Calculated properties

TASK predicts that K3MgZn2As3O12 (#5) has a computed minimum vertical band gap of 5.326 eV. r2SCAN+D3(BJ) predicts that Ga2SiO5 (#62) (under 9 GPa pressure) has a computed minimum vertical band gap of 4.676 eV. optB88-vdW gives Sc2BiAsO6 (#160) a computed minimum vertical band gap of 3.567 eV. HSE06 predicts that La3Y2LuO9 (#156) ((10-10) biaxial strain, ε_∥ = -2.25%, ε_⊥ = 0) has a computed minimum vertical band gap of 5.057 eV. RS-DDH gives Rb2TlPO4 (#44) (fixed K2TlPO4 cell) a computed minimum vertical band gap of 6.477 eV and a median optical transition energy of 13.05 eV. HSE06 gives high quartz (silica) a computed minimum vertical band gap of 7.693 eV. In the lab, SiO2 (P42/mnm) shows an optical gap of 8.75 eV (single crystal, 290 K, optical absorption threshold). LDA predicts that GeGaSbSe (#156) (remark: doubtful: it relaxed to a cell whose proportions differ from the given one's by over 8%) has a computed minimum vertical band gap of 0.503 eV. r²SCAN gives Mg5O2Te3 (#119) a computed minimum vertical band gap of 2.017 eV. r²SCAN predicts that NaInGeS4 (#82) has a computed minimum vertical band gap of 3.041 eV. RS-DDH predicts that PbCO3 (lead carbonate) (#155) has a computed minimum vertical band gap of 5.845 eV. Experimentally, PbCO3 (Pnma) has a band gap of 4.4 eV. LC-ωPBE predicts that HfSn2S2Se4 (#8) has a computed minimum vertical band gap of 6.299 eV. evGW@r2SCAN gives C4H4Cl2 (#2) (under 3 GPa pressure) a computed minimum vertical band gap of 5.251 eV.